Simulation summary

Compound	Symmetry	Case	Theory	Remark	Result	lab value
scandium indium nitride (ScInN2)	P3m1	-	rev-vdW-DF2	-	minimum optical phonon frequency ω_min at the Γ point (imaginary modes negative) 117.2 1/cm	-
ScCo5	P6/mmm	-	DFT-r2SCAN	-	magnetic moment per atom 1.31 μB per atom	-
copper tin oxide (CuSnO2)	P4mm	2D sheet, 3 layers	PBE+D3(BJ)	doubtful: the k-mesh, or the interpolation on it, may be too coarse	cleaving energy 0.48 J/m2	-
Au2HgTl2Bi	Fmm2	-	DFT-PBE	-	magnetic moment per atom 0.00 μB per atom	-
magnesium cadmium tin selenide (MgCdSnSe4)	Pnma	-	DFT-r2SCAN	-	formation energy from the elements -0.80 eV per atom	-
BNI	Cmc2_1	-	rev-vdW-DF2	-	ρ 4.19 g/cc; energy relative to competing phases 12 meV atom⁻¹	-
Hg3ZrSe2Cl6	P2_1/c	-	HSE06+D3	-	calculated VBM–CBM gap 3.83 eV	-
K2ClF	P4/mmm	-	DFT (LDA)	-	mean atomic volume 23.9 Å³ per atom	-
Sn6As2P3S	Cmmm	-	DFT-r2SCAN	-	magnetic moment per atom 0.00 μB per atom	-
HfZrGe2O8	I-4	-	DFT-PBE	-	cell parameter a 4.901 angstrom; lattice constant c 10.64 angstrom; ρ 7.054 g/cc; avg. NN distance rNN 1.853 angstrom; minimum distance from O to its nearest neighbors 1.795 angstrom; d_max from O to its first coordination shell 1.795 angstrom	-
CsTl7(TeO3)4	P1	-	a fit to the RPA's screening (on r2SCAN's bands)	-	reciprocal screening length 1.24 Å⁻¹	-
AuGa2	Fm-3m	at 5 GPa	MACE-MPA-0 (machine-learned potential)	-	mean atomic volume 18.7 Å³ per atom	AuGa2 (Fm-3m) at ambient pressure: volume = 18.57 Å³/atom (diffraction)
Cs2SeBr6	Fm-3m	+1% biaxial strain in the (001) plane	HSE06@PBE	-	calculated minimum direct energy gap 2.881 eV	-
HfSiO4	P-3m1	-	DFT-r2SCAN	-	mean atomic volume 22.2 Å³ per atom	HfSiO4 (I41/amd): volume = 10.73 Å³/atom (diffraction)
Sr2BeO3	Cmce	-	DD-r2SCANH with spin-orbit coupling	-	excess of the smallest direct bandgap over the fundamental bandgap at the DD-r2SCANH level 0.14 eV	-
B2 TiOs	Pm-3m	-	DFT-r2SCAN	-	electron-phonon coupling strength λ 0.081; electronic mean free path at T = 300 K 59.67 nm	-
intermetallic SrPtIn3	I4mm	-	DFT-r2SCAN	-	B0 62 GPa	-
Rb2InSbO3	R3m	-	DFT-HSE06	-	calculated VBM–CBM gap 1.86 eV	-
lutetium plutonium boride (Lu3Pu2B4)	P-3m1	-	DFT-PBE	-	maximum local magnetic moment 4.84 μB; μ0M 0.00 T; absolute spin polarisation at the Fermi level 0.0 %; FM stabilisation energy against the most favourable competing order -158 meV per magnetic atom	-
cadmium chromium chloride (CdCrCl4)	I4_1md	-	DFT-PBE	-	maximum local magnetic moment 3.36 μB; μ0M 0.30 T; FM stabilisation energy against the most favourable competing order 8 meV per magnetic atom	-
zirconium titanium carbide (ZrTi2C3)	I4/mmm	-	PET-OMat-S (machine-learned potential)	-	formation energy from the elements -0.81 eV per atom	-
strontium platinum silicide (SrPt2Si2)	I4/mmm	-	DFT-r2SCAN	-	calculated VBM–CBM gap 0.00 eV	-
beta-SbO2	C2/c	-	the Bethe-Salpeter equation (on r2SCAN's bands)	-	Eb^BSE (lowest singlet exciton) 0.339 eV; energy of the lowest singlet exciton relative to the lowest triplet 68.2 meV	-
cubic SrF2	Fm-3m	-	GW (G0W0@PBE)	-	calculated minimum direct energy gap 10.31 eV	-